* tetragonal Fe8Sr8O23: r2SCAN+U net magnetic moment μ 0.67 μB/atom
* cubic perovskite IrBaO3: DFT-HSE06 net magnetic moment μ 0.20 μB/atom [lab value: IrBaO3 (C2/m): net moment = 0.006 μB/atom (a weak ferromagnet's, saturated only at 20 T, at 5 K)]
* cubic PbRh2Sc (space group Fm-3m): DFT-r2SCAN net magnetic moment μ 0.20 μB/atom
* LaMnGa4 (space group Cmcm): DFT-r2SCAN net magnetic moment μ 0.00 μB/atom
* tau7-Al3Fe2Si3: DFT-r2SCAN net magnetic moment μ 0.00 μB/atom
* rhombohedral SnMnAgTlCl6 (space group R3), in the unit cell of TlAgMnSnBr6: DFT (LDA) net magnetic moment μ 0.50 μB/atom
* tetragonal Fe2YB2 (space group I4/mmm): DFT-PBEsol net magnetic moment μ 0.00 μB/atom
* orthorhombic Ta2SrO6 (space group Pbam): DFT-r2SCAN net magnetic moment μ 0.00 μB/atom
* orthorhombic SnZn2La2 (space group Cmmm): DFT-r2SCAN net magnetic moment μ 0.00 μB/atom
* monoclinic Li2B2Se5 (space group C2/c): HSE06+D3 net magnetic moment μ 0.00 μB/atom
* CaCu4Au (space group P-6m2): DFT-r2SCAN net magnetic moment μ 0.00 μB/atom
* perovskite CrYO3: r2SCAN+U net magnetic moment μ 0.00 μB/atom